Computed values

r2SCAN+rVV10 run on Y3H2 (P63/mmc) finished: ΔH_f = -0.47 eV/atom
r2SCAN+U run on LuFe₄Hf₃O₁₂ (P2₁/m) finished: ΔH_f = -2.83 eV/atom
DFT-r2SCAN run on CuTaCl₆ (R3) finished: ΔH_f = -1.31 eV/atom
DFT-r2SCAN run on Li₂YPt₂As₂ (R3̄m) finished: ΔH_f = -1.01 eV/atom
r2SCAN+rVV10 run on Lu₂Bi₂Hf₃S₁₂ (C2/m) finished: ΔH_f = -1.53 eV/atom
DFT-r2SCAN run on CaIr₂B₂ (Fddd) finished: ΔH_f = -0.78 eV/atom
DFT-r2SCAN run on MnGe3Te4 (R3m) finished: ΔH_f = -0.14 eV/atom
DFT-r2SCAN run on Hf₂ZnN (P6₃/mmc) finished: ΔH_f = -1.04 eV/atom
DFT-r2SCAN run on RbYBeF₆ (P2₁/m) finished: ΔH_f = -3.90 eV/atom
DFT-r2SCAN run on RbW₃ (Fm3̄m) (remark: doubtful: it includes the strain energy of another functional's geometry) finished: ΔH_f = 2.15 eV/atom
vdW-DF-cx run on TaSiC₂ (P4̄m2) finished: ΔH_f = 0.01 eV/atom
DFT-r2SCAN run on CeIr2B2C (I4/mmm) finished: ΔH_f = -0.69 eV/atom
DFT-r2SCAN run on ScPdSn (P6̄2m) finished: ΔH_f = -0.88 eV/atom
DFT-PBEsol run on In₄SbN₃ (P4̄3m) finished: ΔH_f = 0.28 eV/atom
DFT-r2SCAN run on CaP₂O₆ (C2/c) finished: ΔH_f = -2.71 eV/atom [measured: CaP2O6 (amorphous): formation enthalpy = -587 kcal/mol (298 K, glassy)]
PET-MAD-S 1.6 (machine-learned potential) run on TiWRuC (P6̄m2) finished: ΔH_f = -0.41 eV/atom
PET-OMat-S (machine-learned potential) run on InAlSb₂ (R3m) finished: ΔH_f = -0.11 eV/atom
r2SCAN+rVV10 run on ScAuSb2 (P-3m1) finished: ΔH_f = -0.44 eV/atom
DFT-r2SCAN run on Mn₆Co₁₁Ga₁₅ (R3̄m) finished: ΔH_f = -0.12 eV/atom
DFT-r2SCAN run on Li₂CaHfF₈ (I4̄) finished: ΔH_f = -3.86 eV/atom
r2SCAN+rVV10 run on ThSc (Fd-3m) finished: ΔH_f = 0.10 eV/atom
HSEsol run on half-Heusler LiZnAs (F-43m) finished: ΔH_f = -0.62 eV/atom
r2SCAN+rVV10 run on Li₂RuH₈ (Cm) finished: ΔH_f = -0.23 eV/atom
DFT-r2SCAN run on Mg₂RuAl (F4̄3m) finished: ΔH_f = -0.17 eV/atom
DFT-r2SCAN run on Ge-III finished: ΔH_f = 0.18 eV/atom
r2SCAN+D4 run on Bi2O3 (R-3c) finished: ΔH_f = -1.29 eV/atom [measured: Bi2O3 (P21/c): formation enthalpy = -570.7 kJ/mol (298 K, Kubaschewski thermochemical tables)]
r2SCAN+rVV10 run on Hg₃SbS₄Cl (P6₃mc) finished: ΔH_f = -0.37 eV/atom
DFT (LDA) run on YTh2Fe (Cmcm) finished: ΔH_f = -0.09 eV/atom
r2SCAN+rVV10 run on HgB₂O₃ (P1̄) finished: ΔH_f = -2.08 eV/atom
DFT-r2SCAN run on half-Heusler TiRhSb (F-43m) finished: ΔH_f = -0.95 eV/atom
DFT-r2SCAN run on LiMgPtIn (F4̄3m) finished: ΔH_f = -0.70 eV/atom
DFT-r2SCAN run on PbS2 (P42/mnm) (remark: doubtful) finished: ΔH_f = 0.05 eV/atom